Computed values

Compound, Space group, Case, Functional, Remark, Result, experimental value
IrFe6Si, "P4/mmm, no. 123", -, r2SCAN meta-GGA, -, E above hull 72 meV per atom; energy of cohesion 5.11 eV atom⁻¹; DOS at the Fermi level 0.77 per eV per atom; bare electronic specific heat coefficient γ 14.48 mJ/(mol K²); density 9.53 g/cm^3; energy of formation including the spin-orbit interaction -0.137 eV atom⁻¹, -
ZnRh5Co4, "P4/mmm, no. 123", -, PBEsol+DMFT, -, electronic specific-heat coefficient γ 146.8 mJ/(mol K²), -
ZnRh3Mn2, "Cmmm, no. 65", -, r2SCAN meta-GGA, -, E above hull 5 meV per atom; energy of cohesion 4.48 eV atom⁻¹; DOS at the Fermi level 0.61 per eV per atom; bare electronic specific heat coefficient γ 8.64 mJ/(mol K²); density 9.78 g/cm^3, -
FeB2, "Pnma, no. 62", -, "r2SCAN, harmonic", -, "first phonon band gap edge ratio from r2SCAN (upper/lower, 1 when there is no gap) 1.18; vibrational zero-point energy at the r²SCAN level 93.5 meV per atom; entropy of lattice vibrations at 298 K at the r2SCAN level 31.2 J/(mol K)", -
Sn4Cr, "Im-3m, no. 229", at the lattice parameters of CrAl4, PBEsol+DMFT, -, electronic specific-heat coefficient γ 30.445 mJ/(mol K²), -
Pd4S, "P-421c, no. 114", -, r2SCAN meta-GGA, -, isochoric heat capacity CV at T = 50 K 45.0 J/(mol K); isochoric heat capacity CV at T = 100 K 86.0 J/(mol K); isochoric heat capacity CV at T = 200 K 111.5 J/(mol K); isochoric heat capacity CV at T = 298 K 118.5 J/(mol K); isochoric heat capacity CV at T = 600 K 123.0 J/(mol K); isochoric heat capacity CV at T = 1000 K 124.0 J/(mol K), "heat capacity = 120 J/(mol K) (298.15 K, adiabatic calorimetry)"
ScPd2Al, P4/mmm, -, r2SCAN meta-GGA, -, E above hull 77 meV per atom; energy of cohesion 4.84 eV atom⁻¹; DOS at the Fermi level 0.48 per eV per atom; bare electronic specific heat coefficient γ 4.48 mJ/(mol K²); density 7.37 g/cm^3, -
a-Al0.95Hf0.05O1.525, -, -, r2SCAN+rVV10, a learned potential made the glass, phonon contribution to the entropy at 300 K 1.60 k_B per atom; ZPE 90.0 meV per atom, -
Pd8AuGe2, Immm, -, r2SCAN meta-GGA, -, E above hull 27 meV per atom; energy of cohesion 4.32 eV atom⁻¹; DOS at the Fermi level 0.40 per eV per atom; bare electronic specific heat coefficient γ 10.4 mJ/(mol K²); density 11.71 g/cm^3; energy of formation including the spin-orbit interaction -0.317 eV atom⁻¹, -
Ga2Te3, Cc, -, "r2SCAN, harmonic, at constant volume", -, harmonic heat capacity CV at 298 K (r2SCAN) 120.0 J/(mol K), Ga2Te3 (F-43m): heat capacity = 129.58 J/(mol K) (298 K)
Mn3Ir, Pm-3m, -, PBEsol+DMFT, -, electronic specific-heat coefficient γ 31.456 mJ/(mol K²), -
InCuSe2, "P3m1, no. 156", -, PET-OMAD-S (machine-learned potential), -, entropy (298.15 K) 164.12 J/(mol K), "InCuSe2 (I-42d): standard entropy = 163 J/(mol K) (298 K, EMF)"
ZnNa2S2, "Ibam, no. 72", -, r2SCAN meta-GGA, -, phonon entropy at 50 K 18.0 J/(mol K); phonon entropy at 100 K 57.0 J/(mol K); phonon entropy at 200 K 122.5 J/(mol K); phonon entropy at 298 K 167.5 J/(mol K); phonon entropy at 600 K 252.0 J/(mol K); phonon entropy at 1000 K 315.0 J/(mol K), -
Cu2Te2O5Br2, "P-4, no. 81", -, r2SCAN meta-GGA, -, phonon entropy at 50 K 46 J/(mol K); phonon entropy at 100 K 117 J/(mol K); phonon entropy at 200 K 230 J/(mol K); phonon entropy at 298 K 315 J/(mol K); phonon entropy at 600 K 487 J/(mol K); phonon entropy at 1000 K 623 J/(mol K), -
Al2Cu3FeHf2, "P3m1, no. 156", -, r2SCAN meta-GGA, -, E above hull 90 meV per atom; energy of cohesion 4.81 eV atom⁻¹; DOS at the Fermi level 0.44 per eV per atom; bare electronic specific heat coefficient γ 8.24 mJ/(mol K²); density 9.10 g/cm^3; energy of formation including the spin-orbit interaction -0.281 eV atom⁻¹, -
Al0.9Y0.1 metallic glass, -, -, r2SCAN meta-GGA, a learned potential made the glass; some cells are partly ordered, phonon contribution to the entropy at 300 K 3.45 k_B per atom; ZPE 39.5 meV per atom, -